We ran SOGGA on FeCo2 [P4/mmm] and found that its density of states within about 0.4 eV of the Fermi level is 1.079 states/eV per atom, its spin polarisation near the Fermi level is -71.29 % and its largest spin moment on one atom is 2.719 μB.
We ran HSE06 hybrid DFT on Pd2AlSn3 [Pn-3m] (remark: doubtful) and found that its density of states within about 0.4 eV of the Fermi level is 0.337 states/eV per atom and its energy of mixing from PdAl2 and PdSn2 in the Fm-3m structure is 24.65 meV/atom.
We ran PBEsol+SOC on CrN [I4/mmm] and found that its density of states within about 0.4 eV of the Fermi level is 0.798 states/eV per atom, its largest spin moment on one atom is 2.131 μB and its largest orbital moment on one atom, in size is 0.031 μB. Measurements on CrN (orthorhombic antiferromagnetic, Pnma) find an ordered moment of 2.36 μB (for Cr, neutron diffraction).
When NbMo2Pt2Ge6 [Cm] is calculated with TASK, the density of states within about 0.4 eV of the Fermi level is 0.476 states/eV per atom.
We ran vdW-DF-C09 on a neutral S vacancy (site 4 of 4) in TaMoS4 [R3m] (24-atom cell) and found that its density of states within about 0.4 eV of the Fermi level is 0.464 states/eV per atom.
When TaCr2AlC2 [P6_3/mmc] is calculated with DFT (PBEsol), the density of states within about 0.4 eV of the Fermi level is 0.651 states/eV per atom, the spin polarisation near the Fermi level is 14.58 %, the shear modulus (Hill average) is 121.5 GPa, the Young's modulus (Hill average) is 298.9 GPa, the elastic constant C11 is 331.2 GPa and the elastic constant C12 is 60.14 GPa.
When Sc4Nb4SnGe3 [I4mm] is calculated with HISS+SOC, the density of states within about 0.4 eV of the Fermi level is 0.625 states/eV per atom.
We ran optPBE-vdW on Ru3CoCu6Al2 [Cm] and found that its density of states within about 0.4 eV of the Fermi level is 0.702 states/eV per atom, its spin polarisation near the Fermi level is -21.15 % and its largest spin moment on one atom is 1.573 μB.
We ran r2SCAN meta-GGA on rocksalt HfC and found that its density of states within about 0.4 eV of the Fermi level is 0.123 states/eV per atom.
When a neutral Se-site vacancy (VSe) (next to 3 Cu and 1 Si) in Cu2SiSe3 [Imm2] (30 atoms per supercell) is calculated with HSE06 hybrid DFT, the density of states within about 0.4 eV of the Fermi level is 0.012 states/eV per atom.
We ran DFT (PBEsol) on ordered LaZn0.25Cd0.5Hg0.25Si [C2] (pressure: 1.5 GPa) and found that its density of states within about 0.4 eV of the Fermi level is 0.622 states/eV per atom.
We ran DFT (PBEsol) on Pt substituting for Ir in Ir2Ni8Zn [C2/m] (1 in 6) and found that its density of states within about 0.4 eV of the Fermi level is 1.561 states/eV per atom.